Simulation summary

aluminum arsenide (AlAs) | PBE | atomic volume 23.6 Å³ per atom [observed: volume = 22.67 Å³/atom (diffraction)]
EuInAlS$_4$ in Ama2 | r²SCAN+rVV10 | ρ$_{calc}$ 4.23 g/cm³ | energy relative to competing phases 13 meV atom⁻¹ | atomization energy per atom 4.47 eV per atom
germanium monosulfide (GeS) in R3m | r²SCAN+rVV10 | area-normalized exfoliation energy 11.9 meV Å⁻²
ScMgGa in P$\bar{6}$2m | r²SCAN | net magnetic moment μ 0.00 μB per atom
Sc$_4$Ni$_5$Bi$_4$ in P$\bar{4}$3m | PBE | ρ$_{calc}$ 8.66 g/cm³ | energy relative to competing phases 88 meV atom⁻¹ | atomization energy per atom 4.38 eV per atom | density of states at the Fermi energy 0.38 per eV per atom
Na$_2$HgSn in F$\bar{4}$3m | r²SCAN | ρ$_{calc}$ 6.42 g/cm³ | energy relative to competing phases 34 meV atom⁻¹ | atomization energy per atom 1.73 eV per atom | density of states at the Fermi energy 0.09 per eV per atom
Mn$_3$Ag$_2$Al$_5$ in P4/mmm | MACE-MPA-0 (machine-learned potential) | lowest zone-centre optic mode frequency (negative when imaginary) 41.66 cm-1
ZrTiN2 in P-6m2 | MACE-MPA-0 (machine-learned potential) | atomic volume 10.8 Å³ per atom
RbI2 in P-1 | r²SCAN | minimum interband spacing to the next-higher band over near-edge electron states 0.02 eV | smallest energy separation to the next band among states near the valence band maximum 0.03 eV | average intralayer effective mass of electrons at the r²SCAN level 0.18 mₑ
Rb$_2$TlPo$_6$ in I4/mmm | r²SCAN+rVV10, from the optical spectrum | Drude plasma energy ħω_p 6.66 eV
Cs2HfCl6 in Fm-3m | HSE06@PBE | theoretical energy band gap 5.77 eV [observed: optical gap = 5.6 eV (powder, photoluminescence excitation maximum of the intrinsic 375 nm emission)]
Ba$_2$GaTaO$_6$ in Cmcm | r²SCAN | ρ$_{calc}$ 7.83 g/cm³ | energy relative to competing phases 15 meV atom⁻¹ | atomization energy per atom 6.19 eV per atom